{"formula": "Cd2SbI", "sg": "P41212", "xc": "r²SCAN+rVV10", "electron effective mass for density of states calculations [mₑ]": 0.13, "effective electron mass m_n* in the direction of lowest mass [mₑ]": 0.11, "heaviest principal electron mass [mₑ]": 0.15, "CB to CB+1 separation ΔE at the CBM k-point [eV]": 1.11, "density of states effective mass of holes m_dh [mₑ]": 1.41, "minimum eigenvalue of the hole effective-mass tensor [mₑ]": 0.31}
{"formula": "Ruddlesden-Popper Sr2ZrO4", "xc": "DFT (PBE)", "calculated band gap [eV]": 3.2}
{"formula": "Li2Co2(PO4)(P2O7)", "sg": "Cm", "xc": "r²SCAN+U", "highest magnetic moment on any atom [μB]": 3.01, "μ_0M_s [T]": 0.00, "energy gain of the FM state over the most stable alternative spin configuration [meV per magnetic atom]": -12}
{"formula": "rock-salt HfC", "sg": "Fm-3m", "case": "+3% shear strain between [001] and [110]", "xc": "PET-MAD-S 1.6 (machine-learned potential)", "E(ε) − E(0) [meV per atom]": 5.476, "τ_shear [GPa]": 4.726}
{"formula": "Y3Pd2Si3", "sg": "Cmcm", "xc": "DFT (r2SCAN)", "rms Fermi velocity [10⁵ m/s]": 4.04}
{"formula": "CsCaSb", "sg": "P4/nmm", "xc": "r²SCAN+rVV10", "total magnetic moment per atom [μB per atom]": 0.0}
{"formula": "LiLuF4", "sg": "I41/a", "xc": "r²SCAN+rVV10", "mean atomic volume [Å³/atom]": 11}
{"formula": "Heusler Co2MnGe", "xc": "DFT (r2SCAN)", "theoretical density [g/cm3]": 8.87, "energy of cohesion [eV atom⁻¹]": 4.40, "density of states at the Fermi energy [per eV per atom]": 0.31}
{"formula": "Cs6GaSb3", "sg": "P21/m", "xc": "r²SCAN+rVV10", "mean atomic volume [Å³/atom]": 43, "measured": "volume 44.01 Å³/atom (diffraction)"}
{"formula": "YMgHgIn", "sg": "F-43m", "xc": "DFT (PBEsol)", "E_f [eV atom⁻¹]": -0.5}
{"formula": "InGa2S3", "sg": "Cm", "xc": "hybrid DFT (HSE06)", "calculated band gap [eV]": 2.6}
{"formula": "L12 La3In", "xc": "r²SCAN+rVV10", "remark": "the magnetic order is undecided", "highest magnetic moment on any atom [μB]": 0.14, "μ_0M_s [T]": 0.06, "absolute value of the spin polarization at E_F [%]": 15, "energy gain of the FM state over the most stable alternative spin configuration [meV per magnetic atom]": 1}
{"formula": "Li2Ta3WO12", "sg": "Cmm2", "case": "(100) surface plane", "xc": "DFT (r2SCAN)", "surface energy [J/m2]": 0.6}
{"formula": "Ba2N3", "sg": "P-1", "case": "wavelength: 633, thickness: 10", "xc": "r²SCAN, for the best-conducting or the mean polarisation", "lowest plasmon energy (best-conducting or mean polarization) [eV]": 3.29}
{"formula": "InGaAlP3", "sg": "P3m1", "xc": "DFT (PBEsol)", "remark": "without LO-TO splitting", "top zone-centre optical mode [1/cm]": 435}
{"formula": "NaSnP", "sg": "R3m", "xc": "DFT (r2SCAN)", "calculated band gap [eV]": 0.8, "measured": "NaSnP (P63mc): optical gap 0.95 eV (from a Tauc plot for an indirect gap, at an unstated temperature, by diffuse reflectance)"}